Computed values

scandium oxysulfide (space group P6_3/mmc)
functional: r2SCAN
net magnetic moment μ: 0.00 Bohr magnetons per atom

NaLiGa2S4 (space group I-4)
functional: r2SCAN
atomic volume: 21.6 Å^3/atom

TiPd (space group Cmcm)
functional: r2SCAN
ρ_calc: 8.12 g/cm3
energy above the convex hull of competing phases: 30 meV per atom
energy of cohesion: 4.92 eV/atom
N(EF): 0.95 per eV per atom

IrPtAl2 (space group P4/mmm)
functional: PET-OMat-S (machine-learned potential)
remark: without LO-TO splitting
highest optical phonon frequency at Γ: 377 cm^-1

K2Ni3S4 (space group Fddd)
functional: r²SCAN+rVV10
atomic volume: 20.2 Å^3/atom
observed: volume 20.80 Å³/atom (diffraction)

TiIrSi (space group Pnma)
functional: r2SCAN
ρ_calc: 10.27 g/cm3
energy above the convex hull of competing phases: -134 meV per atom
energy of cohesion: 6.56 eV/atom
N(EF): 0.75 per eV per atom

zirconium nitride chloride (space group P4/nmm)
functional: r²SCAN+rVV10
net magnetic moment μ: 0.00 Bohr magnetons per atom

CsNiO3 (space group P6_3/mmc)
functional: r2SCAN
net magnetic moment μ: 0.20 Bohr magnetons per atom

Ti2WB6 (space group P6/mmm)
functional: PBE
atomic volume: 8.6 Å^3/atom

Hf3InB (space group Pm-3m)
functional: PBE
E_f: -0.37 eV/atom

CsIr2Ge2 (space group I4/mmm)
functional: r2SCAN
compression modulus: 42 GPa

ZnAlSbS (space group R3m)
functional: r²SCAN+rVV10
E_f: -0.53 eV/atom

BeTiN2 (space group P-3m1)
functional: r2SCAN
E_f: -1.42 eV/atom

YSI (space group Pmmn)
functional: r²SCAN+D4
static k value: 8.7

W2Al3 (space group I4/mmm)
functional: LAK
atomic volume: 15.5 Å^3/atom

aluminum phosphate (space group I-4)
functional: PBEsol
lattice parameter a: 5.022 Å
cell parameter along the c axis: 7.426 Å
ρ_calc: 2.163 g/cm3
average nearest-neighbour interatomic distance: 1.579 Å
observed: AlPO4 (phase not stated): density 2.6 g/cm³ (298 K)